Computed values

formula  symmetry  system  functional  volume [Å³/atom]  observed
simple cubic As  -  -  LDA  19  As (R-3m): volume = 21.52 Å³/atom (299 K, diffraction)
hafnium aluminum gallium nitride (Hf₈AlGa₃N₄)  R3̄m, #166  -  r2SCAN  15  -
tantalum sulfide (TaS)  Pnma, #62  no spin  vdW-DF3-opt2  16  -
hafnium tin telluride (HfSn₂Te₆)  C2/m, #12  -1% uniaxial strain along [001]  rev-vdW-DF2  31  -
ZnGaSnAs3  Imm2  -  PET-OMAD-S (machine-learned potential)  24  -
rubidium samarium bismuth telluride (Rb₃SmBi₂Te₆)  C2/m, #12  -  r2SCAN+rVV10  38  -
CsCl-type InRh  -  -  optB88-vdW  17  volume = 16.32 Å³/atom (diffraction)
C₁₂H₁₂N₂O₂  P2₁/c, #14  -  r2SCAN+rVV10  8  -
CuNi2PtO5  Cmmm  -  r2SCAN+U  10  -
lithium manganese chromium oxide (LiMnCrO₄)  P4₁22, #91  -  r2SCAN+U  10  -
thortveitite-type Y₂Si₂O₇  -  -  r2SCAN  13  volume = 12.91 Å³/atom (100 K, diffraction)
aluminate sodalite WAl₆Ca₄O₁₆  I4̄3m, #217  -  vdW-DF3-opt2  15  volume = 14.85 Å³/atom (diffraction)
V₂Cu₆S₄TeSe₃  Cm, #8  -  PBEsol  20  -
Ba3Sr3As2PBr3  Cm  +1.2% biaxial strain in the (010) plane  r2SCAN  36  -
NbVS2  Pnma  -  r2SCAN  16  -
thallium lanthanum magnesium bromide (TlLaMgBr₆)  P3̄1c, #163  -  r2SCAN+rVV10  35  -